First-principles data

monoclinic Al2Cu3Ni2 (space group C2/m, monoclinic) was studied in HSE06, where its theoretical band gap equals 0.0 eV.
rhombohedral Zn3SrRb2F12 (space group R-3m, rhombohedral) was studied in r2SCAN, where its net magnetic moment equals 0.1 μB/atom.
A neutral Ga monovacancy (next to 6 Ga and 6 Ti) in hexagonal GaNbTiC (space group P-6m2, hexagonal) (32-atom cell, chemical potentials of the pure elements) was studied in HSE06 (remark: doubtful: it includes the strain energy of another functional's geometry), where its formation energy equals 3.1 eV.
Within r2SCAN, monoclinic NbBa2N3 (space group C2/c, monoclinic) is found to have a vibrational free energy (50 K) of 52 meV/atom, a vibrational free energy (100 K) of 48 meV/atom, a vibrational free energy (200 K) of 32 meV/atom, a vibrational free energy (298 K) of 7 meV/atom, a vibrational free energy (600 K) of -109 meV/atom and a vibrational free energy (1000 K) of -318 meV/atom.
Within r2SCAN+rVV10, the FeF2 (110)/Cu2HgSiS4 (110) interface is found to have a work of separation of 0.473 J/m², a shortest distance across of 2.10 Å and an interface dipole of -0.134 eV.
Within r2SCAN, tetragonal Au4Mn (space group I4/m, tetragonal) is found to have a resistivity times mean free path along worst axis of 11.5 ×10⁻¹⁶ Ω m² and a spin polarisation of current of 41 %.
Within r2SCAN, hexagonal AlSc3 (space group P6_3/mmc, hexagonal) is found to have a site moments (Sc) of 0.38 μB and a site moments (Al) of -0.06 μB.
orthorhombic ScY5 (space group Amm2, orthorhombic) was studied in r2SCAN, where its log moment slope with log volume equals 0.36 and its hydrostatic bulk modulus equals 42.4 GPa.
tetragonal Rb2SeI4 (space group I4/mmm, tetragonal) was studied in r2SCAN+rVV10, where its mean Bader charge (Rb) equals 0.83 e, its mean Bader charge (Se) equals 0.08 e and its mean Bader charge (I) equals -0.44 e.
Within r2SCAN, monoclinic zirconium diselenide (space group P2_1/m, monoclinic) is found to have a static dielectric constant of 19.
trigonal In2Te (space group P-3m1, trigonal) was studied in r2SCAN, where its plasma energy (a) equals 4.2 eV and its plasma energy (c) equals 4.9 eV.
Within r2SCAN with HSE06 band edges, Ga on Ag's site in Ag2GaBO4 (space group I-4) (site 2a at 0 0 0) (remark: further charges may be stable) is found to have a transition level above valence band (+2/+1) of 1.93 eV, a transition level below conduction band (+2/+1) of 0.14 eV and a transition level below conduction band (+1/0) of 0.04 eV.
orthorhombic Ce3ON2 (space group Immm, orthorhombic) was studied in HSE06, where its sizes of the largest moments within atomic spheres (Ce) equals 0.91 μB.
Within r2SCAN+U, rhombohedral Ti2VP3O12 (space group R-3c, rhombohedral) is found to have a magnetisation of 0.11 T.
Electrons in rhombohedral In2CaP2 (space group R-3m, rhombohedral) was studied in r2SCAN with spin–orbit coupling (remark: The undoped crystal's own electrons and holes change the coefficient by 10 μV/K or more up to 10¹⁸ per cm³ at 900 K, and the second set's often at heavier doping and lower temperature too. Those values hang on the gap, and on giving electrons and holes the same relaxation time. r2SCAN usually makes a gap too narrow. HSE06 gives these bands a gap of 1.12 eV), where its Seebeck coefficient at 600 K (doping 1e+18 per cm³) equals -542 μV/K, its Seebeck coefficient at 600 K (doping 1e+19 per cm³) equals -347 μV/K, its Seebeck coefficient at 600 K (doping 1e+20 per cm³) equals -181 μV/K and its Seebeck coefficient at 600 K (doping 1e+21 per cm³) equals -91 μV/K.
Within optB88-vdW, tetragonal Al4Nb2Lu (space group I4/mmm, tetragonal) ((001) in-plane biaxial strain of +2%) is found to have a theoretical band gap of 0.0 eV.
monoclinic FeMn4O8 (space group C2/m, monoclinic) was studied in HSE06, where its sizes of the largest moments within atomic spheres (Mn) equals 4.20 μB, its sizes of the largest moments within atomic spheres (Fe) equals 3.99 μB and its sizes of the largest moments within atomic spheres (O) equals 0.13 μB.
BaSrHgAs2 (space group Cmc21) was studied in r2SCAN+rVV10 shifted to the HSE06 gap, where its theoretical onset above band gap equals 0.23 eV, its onset of direct absorption at 10 per μm equals 1.82 eV, its direct absorption at 589 nm equals 14 per μm and its efficiency of an ideal solar cell 0.5 μm thick by direct absorption equals 20.5 %.
Within r2SCAN+rVV10, triclinic La3CI5 (space group P-1, triclinic) is found to have a volume of 38 Å³/atom.
Within mBEEF, SrMgSn2Se4 (space group Imma) (Imma order with 62% unlike pairs) (remark: doubtful: it includes the strain energy of another functional's geometry) is found to have a formation energy of -1.0 eV/atom.
Within PBEsol, orthorhombic Ga5N4P (space group Imm2, orthorhombic) is found to have a lowest optical phonon at the zone centre (negative if imaginary) of 100.1 cm⁻¹.
A F monovacancy in monoclinic TaSrF7 (space group P2_1/m, monoclinic) (on the 2e position, fractional coordinates 0.65, 0.25, 0.05) was studied in r2SCAN with HSE06 band edges (remark: further charges may be stable), where its unpaired electrons (charge +1) equals 0.00 and its unpaired electrons (charge 0) equals 1.
monoclinic hexaindium heptasulfide (space group P2_1/m, monoclinic) (at the r²SCAN equilibrium geometry) was studied in an optimally tuned hybrid with spin-orbit coupling, where its theoretical least direct gap equals 1.14 eV. Experiment gives In6S7 (P21/m) a band gap of 0.64 eV (single crystal, electrical conductivity and Hall coefficient against temperature).
Within r2SCAN, orthorhombic Zn3Sc2Ge (space group Fmmm, orthorhombic) is found to have a nearest neighbours (Zn–Zn) of 2.43 Å, a nearest neighbours (Zn–Ge) of 2.47 Å, a nearest neighbours (Sc–Zn) of 2.92 Å and a nearest neighbours (Sc–Ge) of 2.95 Å.
Within r2SCAN, orthorhombic Al5Co6Ta (space group Cmmm, orthorhombic) is found to have a theoretical band gap with spin-orbit coupling of 0.00 eV.
Within LDA, CdHgZn2Te4 (space group I-4) (remark: doubtful: it includes the strain energy of another functional's geometry) is found to have a formation energy of -0.3 eV/atom.
Within r2SCAN, orthorhombic HfAg2S3 (space group Cmce, orthorhombic) is found to have a highest polar longitudinal frequency of 340 cm-1.
A (0001) slab of hexagonal HgP2 (space group P6_3/mmc, hexagonal) (outermost layer a half layer of Hg, subsurface P, from the bulk band edges) was studied in r2SCAN+rVV10, where its surface ionization energy equals 5.0 eV.
orthorhombic AuRbS (space group Cmcm, orthorhombic) was studied in r2SCAN+rVV10, where its formation energy equals -0.9 eV/atom.
Within r2SCAN+rVV10 with HSE06 band edges, F on the Se site in trigonal SrRa2Se3 (space group P-3m1, trigonal) (2d site at (1/3, 2/3, 0.85), at the chemical potential limit minimizing the defect formation energy) is found to have a formation energy with Fermi level in mid gap of -0.26 eV.
Within r2SCAN, rhombohedral Mo2W3Nb2 (space group R-3m, rhombohedral) is found to have a formation energy of -0.1 eV/atom.
Within r2SCAN, orthorhombic Cu3Er2RbSe5 (space group Cmcm, orthorhombic) is found to have a mean Bader basin volume (Rb) of 26.1 Å³, a mean Bader basin volume (Er) of 15.1 Å³, a mean Bader basin volume (Cu) of 14.8 Å³ and a mean Bader basin volume (Se) of 29.8 Å³.